{"compound": "rhombohedral Ca2PCl", "space_group": "R-3m", "method": "r²SCAN", "mean atomic volume [Å³ per atom]": 25.4}
{"compound": "hexagonal NdRhIn", "space_group": "P-62m", "method": "r²SCAN", "mean atomic volume [Å³ per atom]": 22.4}
{"compound": "monoclinic Ni2Au3Zn4", "space_group": "C2/m", "method": "r²SCAN", "mean atomic volume [Å³ per atom]": 14.1}
{"compound": "rhombohedral AgZnSH", "space_group": "R-3m", "method": "PET-MAD-S 1.6 (machine-learned potential)", "mean atomic volume [Å³ per atom]": 15.4}
{"compound": "tetragonal CaSc2Pd3", "space_group": "P4/mmm", "method": "r²SCAN", "mean atomic volume [Å³ per atom]": 19.2}
{"compound": "tetragonal Cu2AlBSe4", "space_group": "I-4", "system": "uniaxially strained by -1.5% along [001]", "method": "GGA-PBEsol", "mean atomic volume [Å³ per atom]": 18.8}
{"compound": "hexagonal LiMn6Si6", "space_group": "P6/mmm", "method": "r²SCAN", "mean atomic volume [Å³ per atom]": 13.0}
{"compound": "orthorhombic Y4BiAsO4", "space_group": "Cmmm", "method": "TM", "mean atomic volume [Å³ per atom]": 18.9}
{"compound": "hexagonal Ti3C2As", "space_group": "P63/mmc", "method": "r²SCAN", "mean atomic volume [Å³ per atom]": 12.2}
{"compound": "ZrCu2Sn", "space_group": "Fm-3m", "method": "HSE", "mean atomic volume [Å³ per atom]": 16.5}
{"compound": "monoclinic MnCrS4", "space_group": "C2/m", "method": "r²SCAN+rVV10", "mean atomic volume [Å³ per atom]": 17.5}
{"compound": "Li2PbGeTe4", "space_group": "Cm", "method": "r²SCAN+rVV10", "mean atomic volume [Å³ per atom]": 30.1}
{"compound": "orthorhombic Pt3AgCu4", "space_group": "Pmm2", "method": "EAM (force field)", "mean atomic volume [Å³ per atom]": 13.2}
{"compound": "Cu3VS2Te2", "space_group": "Cmm2", "method": "PET-MAD-S 1.6 (machine-learned potential)", "mean atomic volume [Å³ per atom]": 22.5}
{"compound": "Cu2BeSnSe4", "space_group": "I-4", "method": "r²SCAN", "mean atomic volume [Å³ per atom]": 21.5}
{"compound": "rhombohedral TeSO6", "space_group": "R-3", "method": "DFT-LDA", "mean atomic volume [Å³ per atom]": 9.3}
{"compound": "trigonal Ce2O2S", "space_group": "P-3m1", "method": "SOGGA", "mean atomic volume [Å³ per atom]": 17.4}
{"compound": "orthorhombic BaPdO2", "space_group": "Pnma", "method": "HSEsol", "mean atomic volume [Å³ per atom]": 18.2}
{"compound": "orthorhombic Sc6CoNi", "space_group": "Pmmm", "method": "GGA-PBEsol", "mean atomic volume [Å³ per atom]": 19.4}
{"compound": "orthorhombic In3GaAl2P6", "space_group": "Pmm2", "method": "r²SCAN", "mean atomic volume [Å³ per atom]": 22.9}
{"compound": "monoclinic GdY3Ni4", "space_group": "Pm", "method": "r²SCAN", "mean atomic volume [Å³ per atom]": 20.1}
{"compound": "orthorhombic Ag2CdSnSe2Te2", "space_group": "Fmm2", "method": "r²SCAN", "mean atomic volume [Å³ per atom]": 30.9}
{"compound": "bcc Li", "system": "uniaxially strained by +2.4% along [001]", "method": "GGA-PBEsol", "mean atomic volume [Å³ per atom]": 20.2, "expt.": "unstrained Li (Im-3m): volume = 21.61 Å³/atom (293 K, diffraction)"}
{"compound": "rhombohedral AgIn4SbSe8", "space_group": "R3m", "method": "r²SCAN+rVV10", "mean atomic volume [Å³ per atom]": 26.8}